[r2SCAN+D3(BJ)] Zr4O4TeS3 (space group Cm): cell volume per atom = 17.0 Å³/atom
[r²SCAN] Zr6MnS2 (space group P-62m): cell volume per atom = 18.7 Å³/atom
[GGA-PBEsol] In4Al3Sb4As3 (space group Imm2): cell volume per atom = 29.4 Å³/atom
[r²SCAN] RbLi2BiBrCl5 (space group P1): cell volume per atom = 30.8 Å³/atom
[r²SCAN] Ni13In9 (space group P-3m1): cell volume per atom = 14.5 Å³/atom
[LDA] ordered LiCaP0.5As0.5 (space group P-6m2): cell volume per atom = 18.8 Å³/atom
[PET-MAD-S 1.6 (machine-learned potential)] Ni3C (space group P6_322): cell volume per atom = 9.6 Å³/atom
[r²SCAN] Ba4Al6O12(O2) (space group Cmc2_1): cell volume per atom = 17.2 Å³/atom
[r²SCAN] Y5Si3 (space group P6_3/mcm): cell volume per atom = 24.8 Å³/atom
[r²SCAN] FeCoSi (space group P-3m1): cell volume per atom = 10.7 Å³/atom
[N12] V10CrMo (space group C2/m): cell volume per atom = 13.0 Å³/atom
[r²SCAN] Li4Be3(PO4)3Cl (space group P-43n): cell volume per atom = 11.2 Å³/atom; vs observed: volume = 11.24 Å³/atom (298 K, diffraction)
[HSE] Cs2YbCl4 (space group I4/mmm), +0.75% (001) biaxial strain: cell volume per atom = 37.6 Å³/atom
[LDA] WHfZrO6 (space group P312): cell volume per atom = 11.4 Å³/atom
[r2SCAN+U] Mg10Ni5Sc4O21 (space group C2/m): cell volume per atom = 10.0 Å³/atom
[r²SCAN] Li2UN2 (space group P-3m1): cell volume per atom = 11.7 Å³/atom